{"formula": "Ti5GeSi2", "sg": "Ama2", "case": "neutral Ge vacancy, 32-atom cell", "xc": "HSE06", "density of states within about 0.4 eV of the Fermi level [states/eV per atom]": 0.509}
{"formula": "TiFeB2", "sg": "P21/c", "xc": "OFR2", "density of states within about 0.4 eV of the Fermi level [states/eV per atom]": 0.532, "spin polarisation near the Fermi level [%]": -14.18, "largest spin moment on one atom [μB]": 1.899}
{"formula": "WNbGeSi3", "sg": "P4/mmm, tetragonal", "xc": "PBEsol", "density of states within about 0.4 eV of the Fermi level [states/eV per atom]": 0.254, "shear modulus (Hill average) [GPa]": 161.6, "Young's modulus (Hill average) [GPa]": 381.0, "elastic constant C11 [GPa]": 330.4, "elastic constant C12 [GPa]": 142.2, "elastic constant C13 [GPa]": 99.96}
{"formula": "Sr3TaAl2O9", "sg": "P-3m1", "case": "Ca substituting for Sr (site 2 of 2), 1 in 9", "xc": "r2SCAN+SOC", "density of states within about 0.4 eV of the Fermi level [states/eV per atom]": 0.342}
{"formula": "CaNiGa6", "sg": "P4/mmm, tetragonal", "case": "neutral V_Ga center (5-fold site), 32-atom simulation cell", "xc": "PBEsol", "density of states within about 0.4 eV of the Fermi level [states/eV per atom]": 0.321}
{"formula": "W3VS7Se", "sg": "P3m1, trigonal", "case": "Sb_Se center, 1/4 substitution", "xc": "HSE06+D3(BJ)", "density of states within about 0.4 eV of the Fermi level [states/eV per atom]": 0.105, "largest spin moment on one atom [μB]": 1.137}
{"formula": "Y2NO", "sg": "R-3m, rhombohedral", "case": "Cl_N center, 1/7 substitution", "xc": "LDA", "density of states within about 0.4 eV of the Fermi level [states/eV per atom]": 0.259}
{"formula": "Sc4Ru3Pd", "sg": "P4/mmm, tetragonal", "xc": "HSE06", "density of states within about 0.4 eV of the Fermi level [states/eV per atom]": 0.378}
{"formula": "ScFe12", "sg": "Immm, orthorhombic", "xc": "PBEsol", "remark": "doubtful: it relaxed to a cell whose proportions differ from the given one's by over 8%", "density of states within about 0.4 eV of the Fermi level [states/eV per atom]": 1.310, "spin polarisation near the Fermi level [%]": 13.62, "largest spin moment on one atom [μB]": 2.221}
{"formula": "Ti4GaC2S", "sg": "P-6m2, hexagonal", "case": "Hg_Ga center, 1/4 substitution", "xc": "r2SCAN+SOC", "density of states within about 0.4 eV of the Fermi level [states/eV per atom]": 0.351}
{"formula": "La4BiAs2Te", "sg": "P2/m, monoclinic", "xc": "PBEsol", "density of states within about 0.4 eV of the Fermi level [states/eV per atom]": 0.336}
{"formula": "TaPt2SSe5", "sg": "P3m1, trigonal", "case": "As_S center, 1/4 substitution", "xc": "r2SCAN+D3(BJ)", "density of states within about 0.4 eV of the Fermi level [states/eV per atom]": 0.262}
{"formula": "ZrIr2Pt", "sg": "P4/mmm, tetragonal", "case": "neutral V_Pt center, 32-atom simulation cell", "xc": "PBEsol", "density of states within about 0.4 eV of the Fermi level [states/eV per atom]": 0.612}
{"formula": "Rh2CuSi", "sg": "Fm-3m, cubic", "xc": "r2SCAN+rVV10", "density of states within about 0.4 eV of the Fermi level [states/eV per atom]": 0.413}
{"formula": "Y3InN", "sg": "Pm-3m, cubic", "xc": "r2SCAN", "density of states within about 0.4 eV of the Fermi level [states/eV per atom]": 0.391, "shear modulus (Hill average) [GPa]": 69.88, "Young's modulus (Hill average) [GPa]": 167.4, "elastic constant C11 [GPa]": 186.1, "elastic constant C12 [GPa]": 45.33, "elastic constant C44 [GPa]": 69.53}
{"formula": "Ni5AlS2", "sg": "I4/mmm, tetragonal", "xc": "LDA", "density of states within about 0.4 eV of the Fermi level [states/eV per atom]": 0.572}
{"formula": "Mg2Si", "sg": "Pnma, orthorhombic", "case": "Cd_Mg center (13-fold site), 1/32 substitution", "xc": "HSE06", "density of states within about 0.4 eV of the Fermi level [states/eV per atom]": 0.151}
{"formula": "CaLaTeSe", "sg": "P4/mmm, tetragonal", "case": "superlattice with 3/3 periodicity", "xc": "vdW-DF-cx", "density of states within about 0.4 eV of the Fermi level [states/eV per atom]": 0.379}
{"formula": "CaPt3P", "sg": "I4mm, tetragonal", "case": "neutral V_P center, 25-atom simulation cell", "xc": "TM", "density of states within about 0.4 eV of the Fermi level [states/eV per atom]": 0.379}
{"formula": "hcp Co", "xc": "r2SCAN+rVV10", "density of states within about 0.4 eV of the Fermi level [states/eV per atom]": 0.818, "spin polarisation near the Fermi level [%]": -66.94, "largest spin moment on one atom [μB]": 1.792, "experiment": "ordered moment = 1.71 μB (powder, for Co)"}
{"formula": "NbRh", "sg": "P4/mmm", "case": "Pd substituting for Rh, 12.5% Pd", "xc": "HSE06", "density of states within about 0.4 eV of the Fermi level [states/eV per atom]": 0.670}
{"formula": "BaAg2IrF8", "sg": "P2/m, monoclinic", "case": "ε_biax = +4.5% in the (100) plane, all other strains zero", "xc": "r2SCAN", "density of states within about 0.4 eV of the Fermi level [states/eV per atom]": 0.330, "spin polarisation near the Fermi level [%]": -74.77, "largest spin moment on one atom [μB]": 0.675, "energy relative to the unstrained cell [meV/atom]": 19.71, "mean in-plane stress, positive in tension [GPa]": 4.453}
{"formula": "Sc4AuZnGa2", "sg": "R-3m, rhombohedral", "case": "neutral V_Ga center, 32-atom simulation cell", "xc": "PBEsol", "density of states within about 0.4 eV of the Fermi level [states/eV per atom]": 0.804}
{"formula": "Ta2NbWCo8", "sg": "P3m1, trigonal", "xc": "vdW-DF-cx", "density of states within about 0.4 eV of the Fermi level [states/eV per atom]": 1.517, "spin polarisation near the Fermi level [%]": -11.13, "largest spin moment on one atom [μB]": 0.968}